Simulation summary

Task: estimate the DFT-r2SCAN result for the (10-11) surface of Cu6Ge (R-3m) (ending in Cu over Cu, Cu and Ge).
Answer: outward relaxation of surface Cu atoms relative to the slab center -0.29 Å

Q: What does r²SCAN+rVV10 give for Ca2SrF (Fd-3m, #227)?
A: The absorption cross section per particle volume (C_abs/V) for a small sphere immersed in water, 400 to 700 nm is 74 μm²/μm³ and the absorption cross section per particle volume (C_abs/V) for a small sphere immersed in water, 700 to 1350 nm is 14 μm²/μm³.

Q: What does DFT-r2SCAN give for Mg3SeO6 (R-3) (at 600 K)?
A: The 50% thermal conductivity accumulation frequency at 100 nm grain size is 113 1/cm and the 90% thermal conductivity accumulation frequency at 100 nm grain size is 225 1/cm.

Task: estimate the DFT-r2SCAN result for the (010) facet of Sn4NiLu (Cmmm, #65) (terminated by Lu over Sn).
Answer: work function Φ 3.11 eV

Task: estimate the r²SCAN+U result for zinc-blende CoO.
Answer: cell volume per atom 11.9 Å³ per atom
When CoO (Fm-3m) is measured, the volume is 9.68 Å³/atom (diffraction).

Task: estimate the DFT-PBEsol result for the (103) surface of SmFe2Si2 (I4/mmm) (no spin).
Answer: surface energy σ 2.04 J/m2

Task: estimate the DFT-r2SCAN result for KFrH4 (P1, #1).
Answer: electron effective mass me* at 7° from a 0.64 m₀, electron effective mass at 18° from the b axis 1.5 m₀ and electron effective mass at 17° from c* 2.9 m₀

Task: estimate the DFT-PBEsol result for La3YAu4Si4 (C2/m).
Answer: calculated VBM–CBM gap 0.00 eV

Task: estimate the HSE06 + SOC result for electrons in Cs2AgBiCl6 double perovskite (Fm-3m).
Answer: absolute Seebeck coefficient S(T = 900 K) at doping level N = 1e+18 cm⁻³ -692 uV/K, absolute Seebeck coefficient S(T = 900 K) at doping level N = 1e+19 cm⁻³ -493 uV/K, absolute Seebeck coefficient S(T = 900 K) at doping level N = 1e+20 cm⁻³ -296 uV/K and absolute Seebeck coefficient S(T = 900 K) at doping level N = 1e+21 cm⁻³ -101 uV/K

Q: What does DFT-r2SCAN give for Sn4Rh6B (P63/mmc, #194)?
A: The cell volume per atom is 17.1 Å³ per atom.
Experimentally, it has a volume of 16.88 Å³/atom (diffraction).

Q: What does r²SCAN+rVV10 give for a-Al-Zr-O (cation ratio Al:Zr = 95:5) (remark: a learned potential made the glass)?
A: The k_min(300 K) in the Cahill-Pohl model is 1.4 W m-1 K-1, the Cahill–Pohl κ_min in the high-temperature limit is 1.9 W m-1 K-1, the longitudinal sound velocity is 7.96 km s⁻¹ and the transverse sound velocity is 4.45 km s⁻¹.

Task: estimate the DD-PBE0+SOC result for La2OTe2 (Ibam, #72).
Answer: calculated direct band gap 1.156 eV

Task: estimate the r²SCAN with HSE06 band edges result for ScSi/Si(110), with Pt segregated at the interface (remark: this method failed its lab check).
Answer: n-type SBH 0.61 eV and p-type SBH 0.51 eV

Task: estimate the r²SCAN+rVV10 result for antifluorite K2S(110) on top of cubic ScNiBi(110), lattice match 2.
Answer: ideal work of separation 0.794 J/m2, d_min (film–substrate) 2.29 Å and potential step due to the interface dipole -2.52 eV

Task: estimate the DFT-r2SCAN result for Zr2CoGa (P21/m).
Answer: cell length a 5.499 Å, cell length b 3.835 Å, c 7.260 Å, theoretical density 7.202 g/cm3, average nearest-neighbor distance 2.582 Å and angle between the a and c axes of the conventional cell 110.5 °

Q: What does DFT-r2SCAN give for Nb3LiO8 (Cm, #8) (at 300 K)?
A: The lattice thermal conductivity along the a axis is 2.5 W m-1 K-1, the κL along b is 5.3 W m-1 K-1 and the lattice thermal conductivity along the c axis is 2.6 W m-1 K-1.